[vdW-DF-C09] Ir1 La3 Mg3 Pd2 (space group P-62m), (10-10) surface, t_film = 6.5 Å: density of states within about 0.2 eV of the Fermi level = 0.732 states/eV per atom
[BEEF-vdW] nickel disilicide (space group Fm-3m), +1% strain applied along the [110] axis: density of states within about 0.2 eV of the Fermi level = 0.303 states/eV per atom, mean Fermi velocity = 6.897 10⁵ m/s, Drude plasma energy (mean over directions) = 5.716 eV, resistivity times mean free path, ρλ (mean over directions) = 12.42 10⁻¹⁶ Ω m², energy relative to the unstrained cell = 0.511 meV/atom, uniaxial stress, positive in tension = 1.250 GPa [lab value: unstrained NiSi2 (Fm-3m): plasma energy 4.6 eV (Drude fit to optical constants)]
[PBEsol] Mo3 Nb1 (space group P4/mmm): density of states within about 0.2 eV of the Fermi level = 0.500 states/eV per atom, mean Fermi velocity = 7.302 10⁵ m/s, shear modulus (Hill average) = 112.5 GPa, Young's modulus (Hill average) = 294.4 GPa, elastic constant C11 = 399.6 GPa, elastic constant C12 = 218.1 GPa
[LDA] Al4 Ta2 Zr1 (space group I4/mmm), (1 0 1) surface, t_film = 12.6 Å: density of states within about 0.2 eV of the Fermi level = 0.594 states/eV per atom
[r2SCAN] Ga1 Ir2 Mg1 (space group P4/mmm): density of states within about 0.2 eV of the Fermi level = 0.244 states/eV per atom, shear modulus (Hill average) = 108.3 GPa, Young's modulus (Hill average) = 276.7 GPa, elastic constant C11 = 359.3 GPa, elastic constant C12 = 118.3 GPa, elastic constant C13 = 147.1 GPa
[r2SCAN] Au1 Ge3 Sr1 (space group I4mm): density of states within about 0.2 eV of the Fermi level = 0.225 states/eV per atom, Drude plasma energy (mean over directions) = 5.070 eV, Drude plasma energy (in the basal plane) = 5.981 eV, Drude plasma energy (along c) = 2.362 eV, resistivity times mean free path, ρλ (mean over directions) = 20.02 10⁻¹⁶ Ω m², resistivity times mean free path, ρλ (in the basal plane) = 14.76 10⁻¹⁶ Ω m²
[PBEsol] Al1 Ba2 Ni1 (space group R3m), in the unit cell of Ba2IrAl: density of states within about 0.2 eV of the Fermi level = 1.070 states/eV per atom, mean Fermi velocity = 2.941 10⁵ m/s, elastic constant C11 = 22.50 GPa, elastic constant C12 = 26.28 GPa, elastic constant C13 = 6.51 GPa, elastic constant C33 = 17.46 GPa
[PBEsol] YSc2Hf3N6 (space group C2/m), (010) surface, 4.8 Å film: density of states within about 0.2 eV of the Fermi level = 0.441 states/eV per atom
[OFR2] Al3 Hf2 Zr1 (space group Cmmm), in the unit cell of Hf2ZrIn3: density of states within about 0.2 eV of the Fermi level = 0.743 states/eV per atom
[r2SCAN] Ag1 Se1 Y2 (space group Cmcm), (1 1 0) surface, t_film = 7.8 Å: density of states within about 0.2 eV of the Fermi level = 0.798 states/eV per atom
[PBEsol] Cd1 Mg2 Ti1 (space group P4/mmm) (remark: not the ground state): density of states within about 0.2 eV of the Fermi level = 0.910 states/eV per atom, mean Fermi velocity = 3.193 10⁵ m/s, spin polarisation near the Fermi level = -4.40 %, shear modulus (Hill average) = 28.76 GPa, Young's modulus (Hill average) = 74.87 GPa, elastic constant C11 = 72.00 GPa
[OFR2] C1 Ge1 Si3 (space group C2/m), at a pressure of 16 GPa: density of states within about 0.2 eV of the Fermi level = 0.217 states/eV per atom
[MS-B86bl] Au2 In1 Y3 (space group P4/mmm), under biaxial strain of +2% in the (100) plane: density of states within about 0.2 eV of the Fermi level = 0.600 states/eV per atom, energy relative to the unstrained cell = 6.426 meV/atom, mean in-plane stress, positive in tension = 2.088 GPa
[r2SCAN+rVV10] PdNi3Au3In3 (space group P3m1), -1.6% biaxial strain in the (0001) plane: density of states within about 0.2 eV of the Fermi level = 0.484 states/eV per atom
[PBEsol] Ir5 Mo1 (space group Cmmm): density of states within about 0.2 eV of the Fermi level = 0.720 states/eV per atom
[HSE12s] C1 Se2 V2 (space group R-3m): density of states within about 0.2 eV of the Fermi level = 0.261 states/eV per atom
[rVV10] Ga2 S1 Se2 (space group R3m): density of states within about 0.2 eV of the Fermi level = 0.295 states/eV per atom
[r2SCAN] Ru1 Zn7 (space group Fm-3m): density of states within about 0.2 eV of the Fermi level = 0.465 states/eV per atom
[PBEsol] C3 Hf5 Ta1 V1 (space group P3m1), at a pressure of 4.5 GPa: density of states within about 0.2 eV of the Fermi level = 0.562 states/eV per atom, spin polarisation near the Fermi level = -0.74 %, largest spin moment on one atom = 0.859 μB
[r2SCAN] BaAgCl6 (space group C2/m): density of states within about 0.2 eV of the Fermi level = 0.294 states/eV per atom
[HSE06] V2GaC MAX phase, -1% strain applied along the [1-100] axis: density of states within about 0.2 eV of the Fermi level = 0.434 states/eV per atom
[r2SCAN] Co4AgAl5 (space group P4/mmm): density of states within about 0.2 eV of the Fermi level = 0.449 states/eV per atom
[PBEsol] Ni5 Pd1 (space group P-62m): density of states within about 0.2 eV of the Fermi level = 1.974 states/eV per atom, spin polarisation near the Fermi level = -83.87 %, largest spin moment on one atom = 0.677 μB, magnetocrystalline anisotropy (positive for an easy axis) = -0.001 meV/atom, magnetocrystalline anisotropy per volume (positive for an easy axis) = -0.012 MJ/m³, orbital moment of the most magnetic element = 0.053 μB
[PBEsol] Cu1 Mo1 (space group Pmma): density of states within about 0.2 eV of the Fermi level = 0.738 states/eV per atom, mean Fermi velocity = 3.775 10⁵ m/s
[HSE06] Mo1 N1 Zr2 (space group Immm): density of states within about 0.2 eV of the Fermi level = 0.543 states/eV per atom, mean Fermi velocity = 3.504 10⁵ m/s
[PBEsol] C1 Hf1 N1 Ti1 (space group R3m): density of states within about 0.2 eV of the Fermi level = 0.297 states/eV per atom, mean Fermi velocity = 6.654 10⁵ m/s
[SCAN+rVV10] LuNi2P2 (space group P-3m1): density of states within about 0.2 eV of the Fermi level = 0.735 states/eV per atom
[LDA] Al1 Ir1 Zr1 (space group P-62m), in the unit cell of ZrIrSn: density of states within about 0.2 eV of the Fermi level = 0.657 states/eV per atom
[PBEsol] Mg2 Si2 Y1 (space group P4/mmm), under biaxial strain of -1.6% in the (001) plane: density of states within about 0.2 eV of the Fermi level = 0.383 states/eV per atom, energy relative to the unstrained cell = 4.933 meV/atom, mean in-plane stress, positive in tension = -2.500 GPa
[HSE06] Au1 Bi1 Sn1 (space group F-43m), (1 1 0) surface, t_film = 12.1 Å (remark: doubtful): density of states within about 0.2 eV of the Fermi level = 0.345 states/eV per atom
[r2SCAN] Al1 Ni2 Ti1 (space group Fm-3m): density of states within about 0.2 eV of the Fermi level = 0.780 states/eV per atom, mean Fermi velocity = 3.366 10⁵ m/s
[PBEsol] Ti3AlTe6 (space group R-3): density of states within about 0.2 eV of the Fermi level = 0.764 states/eV per atom